When chalcopyrite cadmium germanium diphosphide (I4̄2d) is calculated with HSE06@PBE, the calculated bandgap energy is 1.62 eV. As measured, it has a band gap of 1.8 eV.
We ran mBJ on RbYS₂ (R3̄m) (+1.6% biaxial strain in the (0001) plane, other dimensions held) and found that its calculated bandgap energy is 3.46 eV. In the lab, RbYS2 (R-3m) shows a band gap of 4.04 eV (doped, band edge in photoluminescence excitation).
We ran LDA on SbAs₇ (Pm) (+1.5% biaxial strain in the (100) plane, other dimensions held) and found that its calculated bandgap energy is 0.00 eV.
When BaSrCaO₃ (P3m1) is calculated with r2SCAN+rVV10, the calculated bandgap energy is 3.01 eV.
We ran r²SCAN on Pr2FeAlO6 (I4/mmm) (remark: 4f levels left out) and found that its calculated bandgap energy is 1.81 eV.
We ran PBE0 on AlBPSb (P3m1) (+2.4% uniaxial strain along [0001], other dimensions held) and found that its calculated bandgap energy is 1.87 eV.
When calcite-type zinc(II) carbonate is calculated with HSE06, the calculated bandgap energy is 5.80 eV.
We ran WC on L11 NiCu and found that its calculated bandgap energy is 0.00 eV.